Calculated properties

1. Al6HfTi (space group P4/mmm, #123): r2SCAN N(EF) 0.47 per eV per atom
2. Cu3P11 (space group Cm, #8): r2SCAN (remark: signs depend on the cell's orientation) linear electro-optic coefficient r62 1.35 pm/V, linear electro-optic coefficient r21 1.30 pm/V, linear electro-optic coefficient r42 -0.91 pm/V, linear electro-optic coefficient r11 -0.67 pm/V, linear electro-optic coefficient r23 -0.65 pm/V, linear electro-optic coefficient r33 -0.64 pm/V
3. B2Fe5Sc2Zn (space group P4/mbm, #127): r2SCAN Vzz(Sc) 1.23 ×10²¹ V/m², η of the EFG at Sc 0.97, abs(CQ) for Sc 6.55 MHz, highest NQR transition frequency for Sc 1.26 MHz, Vzz(Zn) 1.78 ×10²¹ V/m², η of the EFG at Zn 0.00
4. eta-AuSn4 (space group Ccce), +1.5% uniaxial strain along [100]: PBEsol mean atomic volume 25 Å3/atom; vs measured: unstrained AuSn4 (Aea2): volume = 24.84 Å³/atom (diffraction)